Calculated properties

| crystal | symmetry | case | theory | remark | result | lab value |
|---|---|---|---|---|---|---|
| P5 Te1 | C2/m | - | r²SCAN+rVV10 | - | exfoliation energy 20.5 meV/Å² | - |
| Cr1 Mn1 Sb2 | P-3m1 | - | PBE | - | lattice constant a 4.056 Å; lattice constant c 5.694 Å | - |
| K1 O6 Os2 | Amm2 | - | PBE | - | volume 14 Å³/atom | K1 O6 Os2 (Fd-3m): volume 14.25 Å³/atom (diffraction) |
| La2 O2 Te1 | I4/mmm | - | r²SCAN, from the elastic constants | - | longitudinal sound speed of a polycrystal 4.31 km/s; shear sound speed of a polycrystal 2.35 km/s; Debye temperature from the elastic constants 271 K | - |
| Al1 N2 Ti1 | I-42d | - | PBEsol | - | volume 11 Å³/atom | - |
| Ba6 In1 N2 | P-6m2 | - | r2SCAN | - | net magnetic moment 0.0 μB/atom | - |
| K1 Se6 Zr2 | Immm | - | r²SCAN+rVV10 | - | density 5.24 g/cm³; energy above competing phases -13 meV/atom; cohesive energy 4.60 eV/atom; states at Fermi level 0.08 per eV per atom | - |
| ordered Si0.5Sn0.5(0001) surface | P6_3/mmc | d_slab = 20.7 Å, hydrogen termination | HSE06@PBE | - | computed band gap 0.9 eV | - |
| defect chalcopyrite CdGa2Te4 | - | - | r2SCAN | - | formation energy -0.5 eV/atom | - |
| Au3ScCl6 | P312 | - | r²SCAN+rVV10 | - | volume 24 Å³/atom | - |
| zinc-blende FeAs | F-43m | - | r2SCAN | - | density 5.14 g/cm³; cohesive energy 3.55 eV/atom; states at Fermi level 0.048 per eV per atom | FeAs (phase not stated): density 7.85 g/cm³ (298 K, orthorhombic crystals) |
| C2 Hf1 Ta1 | P4/mmm | - | PBEsol | without LO-TO splitting | highest zone-center phonon frequency 646 cm-1 | - |
| Al1 N5 Ti3 | Cm | - | r2SCAN | - | volume 11 Å³/atom | - |
| U4Os7Si6 | Im-3m | - | PET-OMat | - | rise of pressure for each kelvin at fixed volume and 300 K by a learned potential 4.16 MPa/K | - |
| Te1 Zn1 | - | ε_biax = +3% in the (001) plane | PBEsol | - | longitudinal speed of sound in a polycrystal 3.714 km/s; transverse speed of sound in a polycrystal 2.042 km/s; elastic Debye temperature 221.8 K | unstrained Te1 Zn1 (F-43m): longitudinal speed of sound 3.8 km/s (298 K), Debye temperature 223 K |
| As2 Te1 | P-3m1 | - | r²SCAN+rVV10 | - | formation energy 0.1 eV/atom | - |
| Bi1 Br3 O3 Ra3 | Pnma | - | r²SCAN+rVV10 | - | volume 29 Å³/atom | - |
| F6 Hg1 Ni1 | R-3m | - | r2SCAN | - | density 6.72 g/cm³; energy above competing phases 43 meV/atom; cohesive energy 2.95 eV/atom | - |
| Li1 Mg1 Pt1 | F-43m | - | PBE | - | formation energy -0.4 eV/atom | - |
| SnSe containing 10^19.7 Na atoms/cm³, grown at 475 °C and anion richness 1 (0 = anion-poor, 1 = anion-rich) | - | - | VASP (PBEsol with hybrid band edges) | in holes, at the solubility limit | log10 of the doping limit per cm³ 19.99 | - |
| Mg1 Na1 O4 P1 | I-4 | - | r²SCAN+rVV10 | - | net magnetic moment 0.0 μB/atom | - |
| C1 Li2 N2 Re2 | P6_3/mmc | - | r2SCAN | - | density 9.22 g/cm³; energy above competing phases 236 meV/atom; cohesive energy 5.37 eV/atom; states at Fermi level 0.18 per eV per atom | - |
| rhombohedral Al4C3 | R-3m | ε_biax = -0.8% in the (0001) plane | PET-OMat-S (machine-learned potential) | - | energy relative to the unstrained cell 1.987 meV/atom; mean in-plane stress, positive in tension -3.488 GPa | - |
| As4 In1 Li1 Si2 | I-4 | gap: HSE06, wavelength: 589, thickness: 500 | r²SCAN+rVV10 with independent particles and HSE06's gap, at long wavelengths | - | long-wave refractive index by independent particles 3.18; long-wave birefringence by independent particles 0.009 | - |